Task: estimate the HSE result for FrGdMo2O8 [P-3m1, no. 164].
Answer: calculated direct band gap 5.54 eV and calculated band gap including spin-orbit coupling 5.46 eV

Q: What does HSEsol give for cubic GaMo4S8?
A: The calculated direct band gap is 0.79 eV.

Task: estimate the r2SCAN+U result for Gd4Cr4O11 [P1, no. 1].
Answer: calculated direct band gap 1.93 eV

Task: estimate the B3LYP result for BaMnO3 (barium manganite) [P6_3mc, no. 186] (structure optimized with r2SCAN+U).
Answer: calculated direct band gap 4.18 eV

Task: estimate the HSE result for BaPdO3 [R-3m].
Answer: calculated direct band gap 2.24 eV and calculated band gap including spin-orbit coupling 1.97 eV

Task: estimate the r²SCAN result for CsLiTiO3 [Cmcm, no. 63].
Answer: calculated direct band gap 3.93 eV

Q: What does HSE give for Na6VF12 [P-1, no. 2]?
A: The calculated direct band gap is 2.48 eV.

Task: estimate the GW (G₀W₀@r2SCAN) result for ordered GeSe0.5S0.5 [Pmc2_1, no. 26].
Answer: calculated direct band gap 1.74 eV, VBM quasiparticle weight Z 0.76, quasiparticle renormalization factor Z at the CBM 0.79, calculated band gap including spin-orbit coupling 1.71 eV and calculated lowest direct bandgap including spin-orbit interaction 1.73 eV
As measured, GeSe0.5S0.5 (alloy, Pnma) has a smallest direct gap of 1.38 eV (polarised absorption and photoreflectance) and a band gap of 1.28 eV (optical absorption).

Task: estimate the r2SCANh result for BiTa7O19 [P-6c2].
Answer: calculated direct band gap 4.38 eV, calculated band gap including spin-orbit coupling 3.99 eV, density ρ 8.84 g cm⁻³ and energy relative to the most stable decomposition products -11 meV per atom

Q: What does r2SCAN+rVV10 give for La3AsSe6 [Cmc2_1, no. 36]?
A: The calculated direct band gap is 1.85 eV.

Q: What does PBE0 give for ordered Cd0.1875Zn0.8125O [Pmm2, no. 25]?
A: The calculated direct band gap is 2.53 eV, the density ρ is 5.93 g cm⁻³ and the energy relative to the most stable decomposition products is 30 meV per atom.

Q: What does HSE give for C10H12CuN4O6 [P-1, no. 2]?
A: The calculated direct band gap is 3.64 eV.